NbAs (I41md): theory against experiment

Density: calculated: PBEsol 8.125 g/cm³; PBE 7.86 g/cm³; LDA 8.245 g/cm³; r²SCAN+rVV10 7.99 g/cm³; vdW-DF3-opt2 7.98 g/cm³; r2SCAN 7.92 g/cm³ | measured: 7.93 g/cm³ (tetragonal)
Lattice constant a: calculated: PBEsol 3.44 Å; LDA 3.422 Å; r2SCAN 3.457 Å; PBE 3.472 Å | measured: 3.452 Å (tetragonal NbAs-type, 300 K, powder XRD)
Debye temperature: calculated: CHGNet 0.3.0 (machine-learned potential) 253.4 K; r2SCAN 440.5 K; PET-MAD-S 1.6 (machine-learned potential) 419.1 K; PET-OMAD-S (machine-learned potential) 391.9 K; PBE+D3(BJ)-ATM 430.2 K; PBE 413.7 K; optB88-vdW 407.1 K; RPBE 417.3 K; MACE-MPA-0+D3(BJ) (machine-learned potential) 467.2 K; SevenNet-0 (machine-learned potential) 312.9 K; SevenNet-l3i5 (machine-learned potential) 386 K; HSE06 446.9 K; PBEsol 440.3 K; LDA 438.9 K | measured: 450 K (Weyl semimetal phase, single crystal, calorimetric, thermal relaxation calorimetry)
Heat capacity at 300 K: calculated: PBEsol 45.94 J/(K mol NbAs); PET-OMAD-S (machine-learned potential) 46.58 J/(K mol NbAs); r2SCAN 46.16 J/(K mol NbAs) | measured: 46.08 J/(mol K) (heat capacity, Weyl semimetal phase, single crystal, 300 K, thermal relaxation calorimetry)
Bulk modulus: calculated: optB88-vdW 155.7 GPa; r²SCAN+rVV10 176 GPa; SevenNet-l3i5 (machine-learned potential) 178.1 GPa; HSE06 182.2 GPa; RPBE 153.8 GPa; LAK 156.1 GPa; PET-MAD-S 1.6 (machine-learned potential) 154.6 GPa; CHGNet 0.3.0 (machine-learned potential) 161.3 GPa; MACE-MPA-0 (machine-learned potential) 176.6 GPa; PBE 162 GPa; LDA 185.5 GPa; PBEsol 177.6 GPa; PBE+D3(BJ)-ATM 174.5 GPa; r2SCAN 172 GPa | measured: 179.6 GPa (tetragonal, powder, 300 K, high-pressure XRD); 180 GPa (tetragonal, high-pressure XRD)
Lattice constant c: calculated: r2SCAN 11.77 Å; PBEsol 11.59 Å; LDA 11.54 Å; PBE 11.75 Å | measured: 11.665 Å; 11.673 Å (tetragonal NbAs-type, 300 K, powder XRD)